Simulation summary

Experiment gives unstrained NaAlO2 (Pna21) a refractive index of 1.566 (at 589 nm). PBE predicts that α-sodium aluminate [R$\bar{3}$m, #166] (+1% uniaxial strain along [1-100]) has a lowest q = 0 optical phonon frequency ν$_{opt}$ (minus sign if imaginary) of 187.2 cm^-1, an average electronic part of the relative permittivity of 2.980 and an isotropically averaged refractive index n(λ → ∞) of 1.726.
PBE+D3 gives antifluorite lithium selenide a harmonic average of the effective mass of holes over crystal directions of 0.567 m_e.
rev-vdW-DF2 predicts that Nb3CN2 [I4/mmm] has an atomic volume of 10.9 Å3/atom.
As measured, Li2S (Fm-3m) has a volume of 15.62 Å³/atom (diffraction). PBEsol predicts that antifluorite lithium sulfide (remark: doubtful) has an atomic volume of 15.1 Å3/atom.
Experiment gives CaS (Fm-3m) a band gap of 4.4 eV. HSE06@PBE predicts that rock-salt calcium sulfide [Fm$\bar{3}$m, #225] has a computed band gap of 3.50 eV.
PBEsol, Reuss's bound at 300 K predicts that K$_{3}$Cu$_{3}$P$_{2}$ [R$\bar{3}$m, #166] has a Reuss lower bound on the bulk modulus at T = 300 K from GGA-PBEsol of 26.2 GPa.
r2SCAN+U gives Ni2LaSrO6 [R32] a computed band gap of 0.00 eV.
PET-OMAD-S (machine-learned potential) predicts that CaAg$_{3}$ [Pm$\bar{3}$m, #221] has a bulk modulus B$_{0}$ of 65 GPa.
r2SCAN+rVV10 predicts that Ir$_{2}$HgTe [P$\bar{6}$m2, #187] has an atomic volume of 19.3 Å3/atom.
r2SCAN predicts that AcRhF$_{6}$ [R$\bar{3}$, #148] (temperature: 300) has a four-phonon (4ph) share of scattering among the phonons responsible for heat transport at 300 K from the Peierls–Boltzmann equation in r2SCAN of 6 % and a r2SCAN BTE mean free path Λ$_{50}$ at 50% thermal conductivity accumulation at 300 K of 10.3 nm.
r2SCANh predicts that YAuTe$_{2}$ [Pnnm, #58] has an electronic band gap (r2SCANh hybrid meta-GGA) of 1.67 eV.
Measurements on ZnS (sphalerite, F-43m) find a band gap of 3.6 eV. PBE predicts that 15R-zinc sulfide [R3m, #160] has a computed band gap of 2.04 eV.
SevenNet-0 (machine-learned potential) predicts that aluminum arsenide (+4.5% uniaxial strain along [001]) has a lowest q = 0 optical phonon frequency ν$_{opt}$ (minus sign if imaginary) of 277.3 cm^-1.
r2SCAN+U predicts that Li$_{5}$Fe$_{3}$Si$_{2}$O$_{10}$ [P1, #1] (remark: the magnetic order is undecided) has a highest magnetic moment on any atom of 3.90 Bohr magnetons, a μ_0M_s of 0.00 T and an E(lowest non-FM order) − E(FM) of -14 meV per magnetic atom.
PBEsol predicts that ordered Hf$_{0.25}$Zr$_{0.75}$C [Pm$\bar{3}$m, #221] has a bulk modulus B$_{0}$ of 241 GPa.
DD-RSH-CAM with spin-orbit coupling predicts that NaSr2SbO [P4/mmm] has a computed DD-RSH-CAM minimum direct gap minus fundamental gap of 0.00 eV.
HSE06 predicts that Na$_{3}$RhF$_{6}$ [P2$_{1}$/c, #14] has a computed band gap of 4.68 eV.
PBEsol gives BaRh2B2 [I4/mmm] (wavelength: 633, thickness: 10) a color coordinate difference a* − b* of -3.
MACE-MPA-0 (machine-learned potential) gives ordered Sr$_{0.5}$Ca$_{0.5}$RuO$_{3}$ [I$\bar{4}$2m, #121] (-0.8% biaxial strain in the (001) plane) an E$_{strained}$ − E$_{unstrained}$ of 0.809 meV per atom and an average in-plane stress (tensile positive) of -1.313 GPa.
PBEsol gives ordered In$_{0.25}$Ga$_{0.25}$Al$_{0.5}$N [I$\bar{4}$2m, #121] a computed smallest direct gap of 1.888 eV.
PBEsol gives TiPdSi$_{2}$ [P2$_{1}$/m, #11] an enthalpy of formation of -0.56 eV/atom.
r2SCAN gives ZrMnPt$_{2}$ [Fm$\bar{3}$m, #225] a mass per unit volume of 13.06 g/cm³, a decomposition energy ΔE$_{d}$ (compound minus competing phases) of 94 meV per atom, a cohesive energy per atom of 5.96 eV/atom and an electronic DOS g(E$_{F}$) of 0.57 per eV per atom.
optB88-vdW predicts that ordered Cd$_{0.5}$Zn$_{0.5}$Se [R3m, #160] has a lowest q = 0 optical phonon frequency ν$_{opt}$ (minus sign if imaginary) of 49.70 cm^-1.
When unstrained C (graphite, P63/mmc) is measured, the band gap is 0.0 eV (0 K). rev-vdW-DF2 predicts that graphite (C) [P63/mmc] (-1.5% uniaxial strain along [11-20]) has a computed band gap of 0.00 eV.